{"formula": "trigonal titanium niobium nitride (TiNb2N3)", "sg": "P-3m1, no. 164", "xc": "PET-OMat-S (machine-learned potential)", "minimum optical phonon frequency ω_min at the Γ point (imaginary modes negative) [cm-1]": 112.7}
{"formula": "trigonal Zn2PBr", "sg": "P3m1, no. 156", "case": "two-dimensional structure, 4L", "xc": "SevenNet-l3i5+D3(BJ) (machine-learned potential)", "cleavage energy [J m⁻²]": 0.30}
{"formula": "monoclinic zirconium sulfide (ZrS2)", "sg": "P2_1/c, no. 14", "case": "(010) surface plane, film thickness 9.5 Å", "xc": "PBEsol", "surface ionization potential (IP) [eV]": 4.14, "measured": "ZrS2 (P-3m1): surface ionisation energy = 6.9 eV (single crystal, (001) face, photoemission threshold)"}
{"formula": "chalcopyrite TlCuS2", "sg": "I-42d, no. 122", "xc": "HSE06 with spin-orbit coupling", "signed inversion gap at the HSE06 level (positive if normal, negative if inverted) [eV]": 0.03, "topological bandgap Eg,topo (HSE06) [eV]": 0.00}
{"formula": "NaCl-type GaTe", "xc": "PBEsol", "ξ_clean [nm]": 549, "electron–phonon coupling constant times mean square phonon energy [meV²]": 87, "superconducting gap variation over the Fermi surface [%]": 23, "clean-limit London penetration depth [nm]": 32, "logarithmic average phonon frequency ω_log [meV]": 10.4, "clean-limit depairing current density [MA/cm²]": 18}
{"formula": "monoclinic thallium indium sulfide (TlIn5S8)", "sg": "Cm, no. 8", "xc": "r²SCAN, averaged at 300 K", "mean hole effective mass mh* [m0]": 1.70}
{"formula": "AlGaN:Si (Al content 89.5%, Si concentration 10^17.6 cm⁻³, T_growth = 1300 °C, Δμ(N) = −1.1 eV)", "xc": "VASP (PBEsol, Makov-Payne)", "common logarithm of the number of conduction electrons per cubic centimetre": 17.39, "log10 of the fixed negative charge density in cm⁻³": 16.7, "donor supersaturation [eV]": -0.902}
{"formula": "GeSiO4", "sg": "Cmmm", "case": "(010) surface, 9.2 Å film", "xc": "WC", "conduction band minimum below the vacuum level [eV]": 5.38}
{"formula": "cubic Cu2In intermetallic", "sg": "Fd-3m, no. 227", "xc": "r²SCAN with the coupling to phonons", "γ (r2SCAN) [mJ/(mol K²)]": 2.12}
{"formula": "cubic cesium thallium yttrium fluoride (Cs2TlYF6)", "sg": "Fm-3m, no. 225", "xc": "r2SCAN", "crystallographic density Dx [g/cc]": 4.98, "cohesive energy [eV atom⁻¹]": 4.63}
{"formula": "hexagonal MoReS2Se2", "sg": "P-6m2, no. 187", "case": "-1% isotropic strain within the (0001) plane", "xc": "r²SCAN+D3(BJ)", "electronic density of states near the Fermi level (within about 0.2 eV) [states/eV per atom]": 0.411, "total energy per atom referenced to zero strain [meV per atom]": 2.002, "mean in-plane stress σ∥ (positive = tensile) [GPa]": -1.750}
{"formula": "monoclinic CrAs2O7", "sg": "P2_1, no. 4", "xc": "r²SCANh", "calculated electronic band gap [eV]": 1.94}
{"formula": "zinc blende CdSe", "case": "(111)-plane biaxial strain: +2.4%, cell clamped out of plane", "xc": "PBE0@PBE", "calculated minimum direct energy gap [eV]": 1.878, "measured": "unstrained CdSe (sphalerite, F-43m): band gap = 1.7 eV (300 K, direct)"}
{"formula": "monoclinic Si17N21", "sg": "C2/m, no. 12", "xc": "r2SCAN", "formation enthalpy [eV atom⁻¹]": -1.19}
{"formula": "rhombohedral magnesium aluminum tantalum oxide (Mg2AlTaO6)", "sg": "R3, no. 146", "xc": "r2SCAN", "volume per atom [A^3/atom]": 10.1}
{"formula": "orthorhombic BiOBr", "sg": "Pnma, no. 62", "xc": "PBE", "crystallographic density Dx [g/cc]": 7.26, "decomposition energy (negative if stable) [meV per atom]": 84, "cohesive energy [eV atom⁻¹]": 3.38, "measured": "BiOBr (tetragonal, E0_1 type, P4/nmm): density = 8.082 g/cm³"}
{"formula": "orthorhombic MoSb2O6", "sg": "Fmm2, no. 42", "xc": "r²SCAN+D4", "crystallographic density Dx [g/cc]": 5.68, "decomposition energy (negative if stable) [meV per atom]": 9}
{"formula": "orthorhombic zirconium rhodium silicide (ZrRhSi)", "sg": "Pnma, no. 62", "xc": "r2SCAN", "crystallographic density Dx [g/cc]": 7.69, "decomposition energy (negative if stable) [meV per atom]": -83, "cohesive energy [eV atom⁻¹]": 6.43, "density of states at the Fermi level [per eV per atom]": 0.61}
{"formula": "BaAgCuGeSe4", "sg": "I-4", "xc": "HSE06", "calculated lowest direct bandgap [eV]": 1.59}
{"formula": "monoclinic rubidium gallium selenide (RbGaSe2)", "sg": "C2/c, no. 15", "xc": "the Bethe-Salpeter equation (on r²SCAN's bands)", "BSE binding energy of the lowest singlet exciton [eV]": 0.820, "E(first bright exciton) − E(S1) [meV]": 589, "energy of the first non-dark singlet exciton relative to the lowest singlet [meV]": 0.000, "total oscillator strength of the lowest bright exciton [per nm³]": 0.61, "oscillator strength f of the lowest-energy bright exciton, maximized over light polarization [per nm³]": 1.8, "exciton singlet–triplet splitting [meV]": 188.0}
{"formula": "bct Fe3B", "xc": "r2SCAN", "crystallographic density Dx [g/cc]": 7.50, "decomposition energy (negative if stable) [meV per atom]": 38, "cohesive energy [eV atom⁻¹]": 5.19, "density of states at the Fermi level [per eV per atom]": 0.50, "measured": "density = 7.3 g/cm³ (tetragonal)"}
{"formula": "YAlGe", "sg": "P63/mmc", "xc": "anisotropic Eliashberg theory in r²SCAN", "Tc (anisotropic Eliashberg, r2SCAN) [K]": 0.0}
{"formula": "cubic perovskite CsMgF3", "xc": "HSE06", "calculated lowest direct bandgap [eV]": 9.09}
{"formula": "alpha-Sn", "sg": "Fd-3m", "case": "at 4 GPa", "xc": "LDA+SOC", "electronic density of states near the Fermi level (within about 0.2 eV) [states/eV per atom]": 0.056}
{"formula": "Ta4SiTe4", "sg": "I4/mmm", "xc": "r²SCAN+rVV10", "net magnetic moment μ [μB per atom]": 0.00}
{"formula": "NiAl2", "sg": "P-3m1", "xc": "EAM (force field)", "remark": "doubtful: it relaxed to a cell whose proportions differ from the given one's by over 8%", "volume per atom [A^3/atom]": 14.8}
{"formula": "rhombohedral Sb2Se2S", "sg": "R-3m, no. 166", "xc": "r²SCAN+rVV10", "conduction-band density of states effective mass [m0]": 0.13, "smallest principal value of the conduction-band effective mass tensor [m0]": 0.15, "electron effective mass in the heaviest direction [m0]": 0.15, "energy separation to the next conduction band at the CBM [eV]": 0.88, "hole density-of-states effective mass [m0]": 0.17, "lowest hole effective mass in any crystal direction [m0]": 0.14}
{"formula": "tetragonal tungsten titanium carbide (WTiC2)", "sg": "P-4m2, no. 115", "case": "same cell size and shape as WSiC2", "xc": "r2SCAN", "average nearest-neighbor distance [Å]": 1.965, "average of the 4 shortest interatomic distances from the Ti site [Å]": 1.991}
{"formula": "orthorhombic YRhIn intermetallic", "sg": "Pnma, no. 62", "xc": "PBE", "crystallographic density Dx [g/cc]": 7.89, "decomposition energy (negative if stable) [meV per atom]": -51, "cohesive energy [eV atom⁻¹]": 4.82, "density of states at the Fermi level [per eV per atom]": 0.57}
{"formula": "cubic iron iridium germanide (FeIrGe)", "sg": "F-43m, no. 216", "case": "double counting: fixed, kelvin: 600", "xc": "PBEsol+DMFT at 600 K with a fixed double counting, paramagnetic", "charge gap of the paramagnetic DMFT solution [eV]": 0.0, "largest dynamically screened local magnetic moment along a single axis in the paramagnetic phase (DMFT) [μB]": 2.5, "largest DMFT instantaneous local moment m_inst along the spin quantisation axis [μB]": 2.73}
{"formula": "tetragonal tantalum nitride (Ta2N3)", "sg": "P-4m2, no. 115", "case": "wavelength: 633, thickness: 10", "xc": "PBEsol, from the optical spectrum", "Drude plasma frequency [eV]": 4.00}
{"formula": "TaNbO5", "sg": "Cc", "xc": "r²SCAN+D4", "formation enthalpy [eV atom⁻¹]": -3.03}